Simulation summary

Crystal  Space group  System  Theory  Remark  Result  measured
B2 ZnY  -  -1% biaxial strain in the (001) plane  PBEsol  -  bulk resistivity at room temperature 66.5 uOhm cm  unstrained ZnY (β' (ordered beta-brass type), Pm-3m): resistivity = 30 μΩ cm (single crystal, 298 K, approximate value)
Pb₅S₃SeTe  R3m  (11-20) surface, 4.3 Å film  PW91  -  surface ionization energy 4.68 eV  -
trigonal LN  -  -  r²SCAN  -  formation energy -2.80 eV per atom  formation enthalpy = -1338 kJ/mol
magnesium cyanamide  R-3m  -  PET-OMAD-S (machine-learned potential)  without LO-TO splitting  highest-frequency Γ mode without LO–TO splitting 2123 cm^-1  -
W₂Ba₃O₉  R-3c  -  r²SCAN  -  volume per atom 14.9 Å^3/atom  volume = 14.80 Å³/atom (diffraction)
zinc antimonite  P4₂/mbc  -  HSE06  -  theoretical lowest direct bandgap 3.59 eV  -
Ni3Be  P4/mmm  no spin  r²SCAN  -  formation energy -0.17 eV per atom  -
rhombohedral yttrium oxychloride  -  -  PBEsol ΔSCF, scaled to measurement  -  predicted lowest Ce³⁺ 4f → 5d excitation energy 3.18 eV  -